Simulation summary

According to PET-MAD-S 1.6 (machine-learned potential), NbRhCu4 (F-43m) (at 3 GPa) has a volume of 12.4 Å³/atom. At the r²SCAN level, Zr4C2AsSe (P-6m2) shows a volume of 16.5 Å³/atom. According to r²SCAN+rVV10, SnN2 (Pa-3) has a volume of 10.9 Å³/atom. At the r²SCAN level, AsPS2Sc4 (P2/m) shows a volume of 18.7 Å³/atom. According to r²SCAN, HoInZn (P63/mmc) has a volume of 22.1 Å³/atom. In the lab, Sb2Se3 (Pnma) shows a volume of 27.09 Å³/atom (diffraction). At the r²SCAN+rVV10 level, Sb2Se3 (Fdd2) shows a volume of 28.4 Å³/atom. According to MS2, Mg2SeTe (P4/mmm) has a volume of 23.3 Å³/atom. Measurements on CaO6Ta2 (Pnma) find a volume of 12.41 Å³/atom (diffraction). At the r²SCAN level, CaO6Ta2 (P42/mnm) shows a volume of 12.6 Å³/atom. At the r²SCAN level, Ta10W (C2/m) shows a volume of 17.8 Å³/atom. According to PBEsol, C6Si5Sn (P3m1) (-2.4% biaxial strain in the (0001) plane) has a volume of 10.8 Å³/atom. According to MACE-MPA-0 (machine-learned potential), CoNi7 (Fm-3m) (-0.5% biaxial strain in the (001) plane) has a volume of 10.9 Å³/atom. Measurements on NiSc (Pm-3m) find a volume of 15.94 Å³/atom (diffraction). According to r²SCAN, NiSc (Pm-3m) has a volume of 15.6 Å³/atom. Experiment gives unstrained O2Si (C2/c) a volume of 11.45 Å³/atom (diffraction). At the r²SCAN level, coesite (O2Si) (+1% biaxial strain in the (010) plane) shows a volume of 11.6 Å³/atom. At the EAM (force field) level, Pd3Au (I4/mmm) (-2.25% biaxial strain in the (100) plane) shows a volume of 15.1 Å³/atom. According to vdW-DF3-opt2, rock-salt CaSe (Fm-3m) has a volume of 25.4 Å³/atom. In experiments on TiZn3 (Pm-3m), the volume is 15.20 Å³/atom (diffraction). At the r²SCAN level, L12 TiZn3 (no spin) shows a volume of 14.6 Å³/atom. According to r²SCAN+rVV10, AcBr6In2Rb (R3) has a volume of 38.6 Å³/atom. At the r²SCAN level, Al4NiSi2Y2 (I4/mmm) shows a volume of 17.9 Å³/atom. At the LDA level, AuCsF6 (R-3m) shows a volume of 15.9 Å³/atom. According to r²SCAN, MgTi2Zr3 (P4/mmm) has a volume of 21.3 Å³/atom. At the mBEEF level, Br6CdCsLu (P312) shows a volume of 40.6 Å³/atom. At the SevenNet-0 (machine-learned potential) level, Ge4PtS3Te2 (I4mm) shows a volume of 23.6 Å³/atom. When GaNbO4 (C2) is measured, the volume is 12.59 Å³/atom (diffraction). According to PET-OMat-S (machine-learned potential), GaNbO4 (C2/m) has a volume of 13.0 Å³/atom. According to r²SCAN, Co2InY6 (Immm) has a volume of 25.8 Å³/atom.